Calculated properties

Compound, Space group, System, experiment, Method, Remark, Result
tetragonal Cs5AsP4Se12, No. 84, -, -, r2SCAN+rVV10, -, P–Se nearest-neighbor distance 2.13 angstrom; As–Se nearest-neighbor distance 2.68 angstrom; Cs–Se nearest-neighbor distance 3.62 angstrom
hexagonal LaAg2Al3, No. 191, using the LaPd2Al3 cell parameters, -, r2SCAN+rVV10, -, density of states N(E) averaged over approximately EF ± 0.2 eV 0.241 states/eV per atom
orthorhombic Y3Pt2Ge3, No. 63, -, -, r²SCAN, -, average Bader charge of Y 1.73 e; average Bader charge of Pt -1.57 e; average Bader charge of Ge -0.68 e
orthorhombic Fe13Ir3, No. 38, -, -, r²SCAN, -, "Drude plasma frequency 4.05 eV; rms band velocity at the Fermi level 4.38 ×10⁵ m/s; λ × ρ0 15.3 ×10⁻¹⁶ Ω m²; ωp,min 3.95 eV; ωp,max 4.16 eV; product of resistivity and electron mean free path along the most favourable axis 14.6 ×10⁻¹⁶ Ω m²"
tetragonal SrMgSbF, No. 129, "Sb_F defect, growth conditions giving the lowest defect formation energy", -, r2SCAN with HSE06 band edges, -, charge-state +2 formation energy (EF at the VB maximum) 2.04 eV; charge-state +1 formation energy (EF at the VB maximum) 2.67 eV; charge-state 0 formation energy (EF at the VB maximum) 3.38 eV; charge-state -1 formation energy (EF at the VB maximum) 4.86 eV; charge-state -2 formation energy (EF at the VB maximum) 6.76 eV
CrP2Se6, R3, at 600 K, -, r2SCAN+rVV10, -, cutoff frequency for 50% of the phonon heat transport in 100 nm grains 40 cm-1; cutoff frequency for 90% of the phonon heat transport in 100 nm grains 100 cm-1
monoclinic WMo4Se10, No. 8, "2D form, 2-layer", -, r2SCAN+D3(BJ), -, cleaving energy 0.5 J/m²
Ni3Si/GaN(10-10) Schottky junction, -, -, -, r2SCAN with HSE06 band edges, this method failed its lab check, n-type Schottky barrier height 1.12 eV; p-type Schottky barrier height 2.03 eV
Tl3Mg2MnCl9, P-3m1, -, -, r2SCAN+U+rVV10, -, 6s-projected electron count per Tl site in the occupied bands 2.0; centroid of the occupied Tl 6s PDOS (E_VBM = 0) -3.03 eV; 6p-projected electron count per Tl site in the occupied bands 0.7; 3d-projected electron count per Mn site in the occupied bands 5.2; centroid of the occupied Mn 3d PDOS (E_VBM = 0) -2.53 eV; 3p-projected electron count per Cl site in the occupied bands 5.6
P-AuBr, -, -, volume = 28.02 Å³/atom (diffraction), r2SCAN+rVV10, -, volume 27 A^3/atom
monoclinic TaVGe4, No. 12, -, -, r²SCAN, -, ΔHf -0.1 eV atom⁻¹
monoclinic Rb2Sm2ZrSe6, No. 12, -, -, HSE06, 4f levels left out, theoretical Eg^dir 2.63 eV
MnScN2, P21/c, -, -, r²SCAN, -, largest atom-resolved magnetic moment 3.26 μ_B; magnetization 0.00 T; magnitude of the spin polarisation P at the Fermi energy 0.00 %; energy gain of the FM state over the most stable alternative spin configuration -130 meV per magnetic atom
NH4V3O7, P-1, -, -, r2SCAN+U+rVV10, -, in-plane effective mass of holes 4.2 mₑ; DOS effective mass m*_DOS (holes) 7.5 mₑ; Nv at 300 K 5.2e+20 cm^-3; valence-band separation Ev1 − Ev2 within the VBM spin channel 0.00 eV; energy distance to the opposite-spin VBM 2.07 eV
SrLaZn4, Pmmm, -, -, r²SCAN, -, reflectivity for light of wavelength 450 nm 59 %; reflectivity for light of wavelength 550 nm 62 %; reflectivity for light of wavelength 633 nm 67 %; reflectivity for light of wavelength 650 nm 69 %
MgInCrO4, P4122, at 600 K, -, r2SCAN+U, -, κL 9.7 W m-1 K-1; monoisotopic lattice thermal conductivity 9.7 W m-1 K-1; lattice thermal conductivity at a crystallite size of 100 nm 4.8 W m-1 K-1; phonon thermal diffusivity Dph 2.9 mm²/s; isochoric volumetric heat capacity 3.32 MJ/(m³ K); mode-heat-capacity-weighted average anharmonic linewidth as a percentage of frequency 1.8
monoclinic Na4ZnFeO6, No. 5, -, -, r2SCAN+U, -, theoretical Eg^dir 0.34 eV
cryolite-type Na3ScCl6, -, -, -, r²SCAN, -, density-of-states mass of conduction electrons 11 mₑ; CB effective density of states at 300 K 9.7e+20 cm^-3; spacing of the two lowest CBs 0.00 eV; effective mass (holes) 8.2 mₑ; DOS effective mass m*_DOS (holes) 8.2 mₑ; Nv at 300 K 5.8e+20 cm^-3
TlCdMoF7, Cmcm, -, -, r2SCAN+U, -, ΔHf -2.6 eV atom⁻¹
monoclinic TeSe5, No. 5, "I_Se defect, 4c (0.11, 0.61, 0.34)", -, r2SCAN+rVV10 with HSE06 band edges, -, (+/0) CTL above the VBM 0.85 eV; (+/0) CTL below the CBM 0.53 eV; (0/−) CTL above the VBM 0.92 eV; (0/−) CTL below the CBM 0.46 eV; (−/3−) CTL above the VBM 1.21 eV; (−/3−) CTL below the CBM 0.17 eV
tetragonal HfSc3Ta4Ga4, No. 107, uniaxial strain ∥ [100]: -1.5%, -, r²SCAN, -, lowest zone-center optical phonon frequency (negative if imaginary) 55.69 cm-1
SrCu2GaAl, Imm2, -, -, r²SCAN, -, unscreened free-electron (Drude) plasma energy 5.23 eV; unscreened plasma energy (minimum over polarisation directions) 4.93 eV; position of the lowest plasmon resonance 12.65 eV; −ε′/ε″ (633 nm) 0.37; solar absorptance αs (opaque) 35 %; daylight transmission at 10 nm thickness 25 %
Nb3AsTe3, P63/m, "Se substituting for Te, 1 in 18", -, N12, doubtful: it includes the strain energy of another functional's geometry, substitution energy -0.5 eV
I41/amd Sn(100) on Cmce BaSiN2(010), -, -, -, r2SCAN+rVV10, -, shortest nearest-neighbor distance across the interface 3.61 angstrom; interface dipole 2.18 eV